Crystal  Symmetry  expt.  Method  Result
rhombohedral lead sesquioxide (Pb₂O₃)  #167  -  r2SCAN shifted to the HSE06 gap  refractive index at 589 nm (across c) 3.82; refractive index at 589 nm (along c) 3.01
rhombohedral AIS (AgInS₂)  #166  AgInS2 (chalcopyrite, I-42d): refractive index 2.5  r2SCAN shifted to the HSE06 gap  refractive index at 589 nm (across c) 3.13; refractive index at 589 nm (along c) 3.10
Tl2Mg(SO4)2·6H2O  P21/c  refractive index 1.57 (powder, at 589 nm, least principal value, grain immersion in white light)  r2SCAN shifted to the HSE06 gap  refractive index at 589 nm (at 51° from c) 1.63; refractive index at 589 nm (along b) 1.64; refractive index at 589 nm (at 35° from a) 1.65
monoclinic ScYTl₂Te₄  #10  -  r2SCAN shifted to the HSE06 gap+SOC  refractive index at 589 nm (along b) 3.89; refractive index at 589 nm (at 8° from a) 3.94; refractive index at 589 nm (nearly perpendicular to the ab plane) 4.03
triclinic CuSnB₂O₆  #2  -  r2SCAN shifted to the HSE06 gap  refractive index at 589 nm (at 50° from c) 1.75; refractive index at 589 nm (at 42° from c) 1.83; refractive index at 589 nm (at 23° from a) 1.90
monoclinic TlK₃Cs₂F₆  #12  -  r2SCAN shifted to the HSE06 gap  refractive index at 589 nm (at 30° from c) 1.58; refractive index at 589 nm (at 43° from a) 1.59; refractive index at 589 nm (along b) 1.59
trigonal CrCoO₄H₂  #164  -  r2SCAN+U shifted to the HSE06 gap  refractive index at 589 nm (across c) 2.17; refractive index at 589 nm (along c) 2.14
NaFeO2  P41212  -  r2SCAN+U shifted to the HSE06 gap  refractive index at 589 nm (across c) 1.88; refractive index at 589 nm (along c) 1.86